Calculated properties

| Formula | Space group | System | Theory | Remark | Result | expt. |
|---|---|---|---|---|---|---|
| orthorhombic Ag2ZnAlTe4 | #40 | - | HSE06 | doubtful: it includes the strain energy of another functional's geometry | energy relative to the ordered I-4 structure 10.10 meV atom⁻¹ | - |
| monoclinic MnB3 | #12 | - | LDA | - | average DOS within approximately ±0.4 eV of the Fermi level 0.410 states/eV per atom; near-EF spin polarization 1.51 %; maximum site-projected spin moment 0.869 μB | - |
| tetragonal Ag2InGaTe4(0 0 1) | #82 | terminated by a half layer of AgGa, with 2 Te beneath, from the bulk band edges | r2SCAN+rVV10 | - | surface IP 4.63 eV | - |
| tetragonal Hf2N (dihafnium nitride) | #136 | (2 1 0) surface plane | r2SCAN | - | surface formation energy 2.18 J m⁻² | - |
| LiBaMnO3 | Cmcm | - | HSE06 | - | calculated lowest direct bandgap 3.13 eV | - |
| cubic lanthanum aluminate (110)/cubic hafnium nitride (100) interface | - | - | r2SCAN+rVV10 | carriers leaked into the film; an idealized interface; this method failed its lab check | inverse interface capacitance 1/Ci (ions relaxed) 1.1 m²/F; EOT increase with ions allowed to relax 0.4 angstrom | - |
| rhombohedral Rh4AlSi3 | #146 | - | r2SCAN | - | electron-phonon resistivity at 300 K 92.0 μΩ·cm | - |
| triclinic Ba10Cu5O17(0 1 0) | #2 | Cu-terminated, with BaO beneath and, on the other side, BaO-terminated, with O beneath | r2SCAN | - | γ_avg 0.77 J m⁻²; tensile surface stress averaged over both faces and all in-plane directions 0.6 N/m | - |
| monoclinic Y2Fe2C3 | #12 | - | r2SCAN | - | largest on-site spin moment (sphere-integrated) 1.72 μB | - |
| layered perovskite strontium orthotitanate | - | - | PET-MAD (a learned potential that was trained on r2SCAN), at its own relaxed structure and not DFT's | - | ΔHf -3.37 eV/atom | formation enthalpy = -2288 kJ/mol (298 K, Kubaschewski's thermochemical tables) |
| hexagonal HfTiCSe | #186 | - | r2SCAN | - | calculated energy band gap 0.00 eV | - |
| hexagonal CeZnTl | #194 | - | r2SCAN | - | plasma frequency 1.73 eV; rms electron group velocity at EF 2.96 ×10⁵ m/s; ρ0λ product 54.6 ×10⁻¹⁶ Ω m²; minimum plasma energy ħω_p 1.57 eV; ωp,max 1.80 eV; figure of merit ρλ along the optimal transport axis 52.8 ×10⁻¹⁶ Ω m² | - |